Calculated properties

formula	symmetry	case	functional	remark	theoretical E_gap [eV]	measured
KErTe4	P4/nbm	-	HSE06	4f levels left out	0.61	-
tetradymite (Bi2Te2S)	-	-	HSE06	-	0.84	band gap = 0.22 eV (polycrystal, from the Seebeck coefficient against temperature)
NiLuLiGe	F-43m	-	HSE06	-	0.75	-
AlFe4Hf5	P4/mmm	-	HSE06	-	0.00	-
V3Mo3Sn2	R32	-	r²SCAN	-	0.00	-
NaCoHfS3	P21/m	-	r²SCAN	-	0.19	-
HgBi2O6	P4_2/mnm	-	r²SCAN	-	0.00	-
AgRu4Ir	P3m1	-	r²SCAN	-	0.00	-
C6H4CaN2O5	P2_1/c	-	HSE06	-	4.15	-
InCaCsS3	Cmcm	-	r²SCAN+rVV10	-	2.45	-
FeMnVSi	F-43m	-	HSE06	-	0.80	-
Mo3S4Se2	Cm	-	HSE12	-	1.70	-
Al3Cu8CoTi4	P4/mmm	at 4 GPa	HSE06	doubtful: the cell isn't fully relaxed	0.00	-
inverse spinel SnZn2O4	Imma	-	r²SCANh	-	2.57	-
PuI3	Cmcm	-	HSE06	-	1.99	-
Ba4CuAuO4Cl2	C2/m	-	HISS	-	4.00	-
calcite-type GaBO3	R-3c	-	HSEsol	-	6.48	-
Hf8Cr	I4/mmm	-	PBEsol	-	0.00	-
AlMnSi62	R3m	-	r²SCANh	-	0.33	-
HfH2SeS	C2/m	-	vdW-DF-cx	-	0.56	-
Cu2K4Cs2O5	C2/m	-	r²SCAN	-	0.78	-
AsSe2	C2	-	HSE06	-	1.77	-
CuNpSe2	P21/c	-	HSE06	-	1.28	-
Ca4Ba2SeS5	C2/m	-	HSE06	-	3.15	-